First-principles data

| formula | space group | system | theory | remark | result | measured |
|---|---|---|---|---|---|---|
| Cr2P (112) surface | Pnma | - | r²SCAN | - | surface energy per unit area 1.33 J m⁻² | - |
| Ca2Zn2Sn | Cmmm | - | r²SCAN | - | Ca-site Vzz 0.48 ×10²¹ V/m²; calcium electric field gradient (EFG) asymmetry parameter 0.38; magnitude of the Ca quadrupole coupling constant 0.473 MHz; highest nuclear quadrupole resonance frequency of calcium 0.100 MHz; Zn-site Vzz -5.88 ×10²¹ V/m²; zinc electric field gradient (EFG) asymmetry parameter 0.93 | - |
| SrCaZn2O4 (101) surface | P21/m | - | r²SCAN | - | surface ionization potential 4.68 eV | - |
| PbB2HfO6 | R-3 | - | HSE | - | ΔEf -2.61 eV/atom | - |
| α-MnF4 | - | - | r2SCAN+U | - | shear modulus 19.3 GPa; elastic modulus 47.2 GPa; transverse contraction ratio 0.22; ρ 3.61 g/cm3; bulk modulus −V(∂P/∂V) 16.1 GPa; AU 5.0 | - |
| AuCl3 | P21/c | (001) plane strained biaxially by +0.75% | r2SCAN+D3(BJ) | doubtful: two programs disagree under rev-vdW-DF2 | b 11.02 angstrom | AuCl3 (P21/c): a = 6.57, b = 11.04, c = 6.44 Å (X-ray cell quoted from Acta Cryst. 11, on the paper's own axes) |
| Bi3InTa4O16 | P1 | holes | r2SCAN+SOC | - | Seebeck coefficient S at T = 900 K and doping concentration 1e+18 cm⁻³ 739 μV/K; Seebeck coefficient S at T = 900 K and doping concentration 1e+19 cm⁻³ 540 μV/K; Seebeck coefficient S at T = 900 K and doping concentration 1e+20 cm⁻³ 342 μV/K; Seebeck coefficient S at T = 900 K and doping concentration 1e+21 cm⁻³ 138 μV/K | - |
| Ca4Pd4Si3 (001) surface | C2/c | outermost layer Pd, subsurface Si | r²SCAN | - | isotropic surface stress f (tensile positive) 1.3 N/m | - |
| C26H16Te2 | P2/c | - | rVV10 | - | mh* (harmonic average over directions) 2.297 m₀; Voigt–Reuss–Hill shear modulus 3.38 GPa; E_Hill 9.28 GPa; Hill-averaged Poisson ratio 0.374 | - |
| MgCuP | P4/nmm | - | BEEF-vdW | doubtful: the gap is so narrow that the bands may be inverted | mh* (harmonic average over directions) 0.127 m₀ | - |
| Gd3InO6 | R-3 | - | HSE | - | calculated minimum direct band gap 5.21 eV; calculated SOC-corrected band gap 4.97 eV | - |
| cubic SrTiO3 | Pm-3m | O self-interstitial | r2SCAN with HSE06 band edges | further charges may be stable; The perfect crystal gains by a distortion that a defect or a carrier set off in another calculation, so it is probably unstable at 0 K, and these numbers are for the undistorted form | free-to-bound emission linewidth at 300 K (hole capture in charge state -2) 0.62 eV | - |
| BaFe2Nb2(PO4)6 | P21/c | - | r2SCAN+U | - | 3p-projected electron count per P site in the occupied bands 1.0; P 3p-band center vs. VBM (occupied states) -5.29 eV; 2p-projected electron count per O site in the occupied bands 5.0; O 2p-band center vs. VBM (occupied states) -3.08 eV | - |
| CeRhTe | F-43m | - | r²SCAN | - | abs(m_spin) on Ce (SOC) 0.93 Bohr magnetons; net μ_spin (SOC) 0.99 μB per formula unit | - |
| Sc14MgZr | Amm2 | - | r²SCAN | - | number of interstitial electrons per formula unit 0.40 | - |
| Sr2PdZrO6 | P21/c | - | r2SCAN+SOC | The undoped crystal's own electrons and holes change the coefficient by 10 μV/K or more up to 10¹⁸ per cm³ at 900 K, and the second set's often at heavier doping and lower temperature too. Those values hang on the gap, and on giving electrons and holes the same relaxation time. r2SCAN usually makes a gap too narrow. HSE06 gives these bands a gap of 2.92 eV | undoped conductivity σ divided by scattering time τ at 900 K 0.0022 ×10¹⁸ per Ω m s | - |
| anorthite (CaAl2Si2O8) | P-1 | Si on the Al site, 2i site, fractional coordinates 0.38, 0.43, 0.81, growth regime where this defect forms most readily | r2SCAN with HSE06 band edges | - | formation energy at the VBM for charge state +1 -4.11 eV; formation energy at the VBM for charge state -1 7.77 eV | - |
| RbHgPuSe3 | Cmcm | - | r2SCAN+rVV10 shifted to the HSE06 gap | - | calculated absorption onset energy minus bandgap 0.18 eV; photon energy hν at the 10 per micron onset of direct absorption 2.21 eV; coefficient of direct absorption for 589 nm light 2.9 per μm; maximum theoretical PV efficiency for a 0.5-micrometer-thick absorber (direct absorption only) 23.9 % | - |
| CuScSb2S5 | Cmc21 | Sb on Sc's site | r2SCAN+rVV10 with HSE06 band edges | further charges may be stable | (0/+2) thermodynamic transition level above the valence band edge 0.31 eV; (0/+2) thermodynamic transition level below the conduction band edge 1.27 eV | - |
| GeSb2Te4 | R3m | electrons | r2SCAN+SOC | The undoped crystal's own electrons and holes change the coefficient by 10 μV/K or more up to 10¹⁹ per cm³ at 300 K, up to 10²⁰ at 600 K and up to 10²⁰ at 900 K, and the second set's often at heavier doping and lower temperature too. Those values, of which some even have their sign reversed, hang on the overlap, and on giving electrons and holes the same relaxation time. r2SCAN can close a real gap. HSE06 gives these bands no gap | Seebeck coefficient S at T = 600 K and doping concentration 1e+18 cm⁻³ 40 μV/K; Seebeck coefficient S at T = 600 K and doping concentration 1e+19 cm⁻³ 21 μV/K; Seebeck coefficient S at T = 600 K and doping concentration 1e+20 cm⁻³ -92 μV/K; Seebeck coefficient S at T = 600 K and doping concentration 1e+21 cm⁻³ -94 μV/K | - |
| Mg2PdCuGa4 | Amm2 | - | r²SCAN | - | abs. cross section per particle volume (small sphere in water, 400–700 nm) 11 μm²/μm³; abs. cross section per particle volume (small sphere in water, 700–1350 nm) 4.2 μm²/μm³ | - |
| Sr4Mg3F14 | P-62m | - | r²SCAN | - | effective mass of electrons 0.55 m₀ | - |
| LiTaPtZn | F-43m | - | r²SCAN | - | ΔEf -0.50 eV/atom | - |
| Pd5Au | C2/m | - | r²SCAN | - | spontaneous magnetization 0.21 T; spin polarisation at the Fermi level -66 % | - |